{"compound": "Bi2TeSI2", "space_group": "Pm, No. 6", "method": "HSE", "calculated bandgap [eV]": 1.89}
{"compound": "scandium monosilicate", "space_group": "I41/amd, No. 141", "method": "GW (G₀W₀@r²SCAN)", "calculated bandgap [eV]": 5.79}
{"compound": "Ba3Rh6Zn2Cd", "space_group": "C2/m", "method": "HSE", "calculated bandgap [eV]": 0.00}
{"compound": "AgCuHgGeSe4", "space_group": "I-4, No. 82", "method": "HSE06+D3", "calculated bandgap [eV]": 0.56}
{"compound": "CaMg3Sn2", "space_group": "C2/m, No. 12", "method": "HSE", "calculated bandgap [eV]": 0.00}
{"compound": "ordered Mg0.75Hg0.25S", "space_group": "P-43m, No. 215", "system": "-2.25% uniaxial strain along [001]", "method": "DD-r²SCANH", "calculated bandgap [eV]": 3.50}
{"compound": "C7H6K3N3O4PbS3", "space_group": "P21/m", "method": "HSE", "calculated bandgap [eV]": 4.72}
{"compound": "Na2MgSi", "space_group": "P63/mmc, No. 194", "method": "HSE", "calculated bandgap [eV]": 0.38}
{"compound": "argentic oxide", "space_group": "P21/c, No. 14", "system": "start: HSE06", "method": "GW (G₀W₀@HSE06)", "calculated bandgap [eV]": 0.98, "lab value": "band gap = 1.0 eV (lower end of a quoted experimental range)"}
{"compound": "TiVTaS6", "space_group": "P3m1", "method": "rVV10", "calculated bandgap [eV]": 0.00}
{"compound": "Ti3Ni3Si2Ge", "space_group": "P-6", "method": "HSE", "calculated bandgap [eV]": 0.00}
{"compound": "NiInHfSe3", "space_group": "Cmcm, No. 63", "method": "r²SCAN", "calculated bandgap [eV]": 0.00}
{"compound": "Tl2USi4O12", "space_group": "C2/c", "method": "r²SCAN", "calculated bandgap [eV]": 2.61}
{"compound": "Ba2ZrTiO6", "space_group": "Fm-3m, No. 225", "method": "r²SCAN", "calculated bandgap [eV]": 2.81, "lab value": "Ba2ZrTiO6 (alloy, Pm-3m): band gap = 3.3 eV (diffuse reflectance)"}
{"compound": "KNaSi2O5", "space_group": "P21/c", "method": "HSE", "calculated bandgap [eV]": 6.42}
{"compound": "PtCuAl6", "space_group": "P4/mmm, No. 123", "method": "M06-SX", "calculated bandgap [eV]": 0.00}